Computed values

When Cr3Mn [P4/mmm] is calculated with r2SCAN meta-GGA, the shear modulus is 96.1 GPa, the Young's modulus is 189 GPa, the Poisson ratio is -0.02, the density is 6.49 g/cm³, the hydrostatic bulk modulus is 60.5 GPa and the universal anisotropy index is 0.08.
When SrSb<sub>2</sub>F<sub>12</sub> [No. 2] is calculated with r²SCAN+rVV10, the shear modulus is 18.2 GPa, the Young's modulus is 45.0 GPa, the Poisson ratio is 0.24, the density is 4.73 g/cm³, the hydrostatic bulk modulus is 27.9 GPa and the universal anisotropy index is 0.88.
We ran r²SCAN+rVV10 on Be<sub>3</sub>Al<sub>2</sub>GeSe<sub>4</sub> [No. 5] and found that its shear modulus is 45 GPa and its Young's modulus is 112 GPa.
When LaCu8Al4 [I4/mmm] is calculated with r2SCAN meta-GGA, the shear modulus is 56 GPa and the Young's modulus is 145 GPa.
When C<sub>13</sub>H<sub>16</sub>BNO<sub>2</sub> [No. 15] is calculated with r²SCAN+rVV10, the shear modulus is 3.4 GPa, the Young's modulus is 8.9 GPa, the Poisson ratio is 0.32, the density is 1.23 g/cm³, the hydrostatic bulk modulus is 7.7 GPa and the universal anisotropy index is 3.7.
When NH<sub>4</sub>CaCl<sub>3</sub> [No. 26] is calculated with r2SCAN meta-GGA, the shear modulus is 13 GPa and the Young's modulus is 35 GPa.
We ran r2SCAN meta-GGA on YbMgGe [Pnma] and found that its shear modulus is 41.9 GPa, its Young's modulus is 101 GPa, its Poisson ratio is 0.20, its density is 6.70 g/cm³, its hydrostatic bulk modulus is 55.9 GPa and its universal anisotropy index is 0.19.
We ran r2SCAN meta-GGA on TiZnGa2 [P4/mmm] and found that its shear modulus is 77.4 GPa, its Young's modulus is 190 GPa, its Poisson ratio is 0.23, its density is 7.07 g/cm³, its hydrostatic bulk modulus is 117 GPa and its universal anisotropy index is 0.02.
We ran r²SCAN+rVV10 on Ti<sub>2</sub>Se<sub>2</sub>S [No. 166] and found that its shear modulus is 32.3 GPa, its Young's modulus is 80.2 GPa, its Poisson ratio is 0.24, its density is 4.96 g/cm³, its hydrostatic bulk modulus is 45.3 GPa and its universal anisotropy index is 2.5.
When HfSiTe [No. 129] is calculated with r²SCAN+rVV10, the shear modulus is 43 GPa and the Young's modulus is 103 GPa.
When ZrBi [Cmcm] is calculated with r2SCAN meta-GGA, the shear modulus is 53 GPa and the Young's modulus is 132 GPa.
We ran r2SCAN meta-GGA on Ag<sub>4</sub>GaAl<sub>2</sub> [No. 156] and found that its shear modulus is 30.7 GPa, its Young's modulus is 83.4 GPa, its Poisson ratio is 0.36, its density is 7.90 g/cm³, its hydrostatic bulk modulus is 98.9 GPa and its universal anisotropy index is 0.34.
We ran r2SCAN meta-GGA on Hf2AgN [Cmcm] and found that its shear modulus is 76.5 GPa, its Young's modulus is 198 GPa, its Poisson ratio is 0.29, its density is 12.7 g/cm³, its hydrostatic bulk modulus is 158 GPa and its universal anisotropy index is 1.4.
We ran r2SCAN meta-GGA on Ba12Pd6Bi [Im-3] and found that its shear modulus is 10.6 GPa, its Young's modulus is 26.7 GPa, its Poisson ratio is 0.26, its density is 5.56 g/cm³, its hydrostatic bulk modulus is 18.4 GPa and its universal anisotropy index is 0.28.
We ran r2SCAN meta-GGA on CaPt<sub>3</sub>Al<sub>2</sub> [No. 191] and found that its shear modulus is 81.2 GPa, its Young's modulus is 206 GPa, its Poisson ratio is 0.27, its density is 10.7 g/cm³, its hydrostatic bulk modulus is 146 GPa and its universal anisotropy index is 0.10.
We ran r²SCAN+rVV10 on GaSe [No. 12] and found that its shear modulus is 15.0 GPa, its Young's modulus is 37.3 GPa, its Poisson ratio is 0.24, its density is 4.94 g/cm³, its hydrostatic bulk modulus is 12.1 GPa and its universal anisotropy index is 13. Measurements on GaSe (P-6m2) find a bulk modulus of 34 GPa (give or take 2, by compression). Measurements on GaSe (hexagonal, P63/mmc) find a density of 5.03 g/cm³.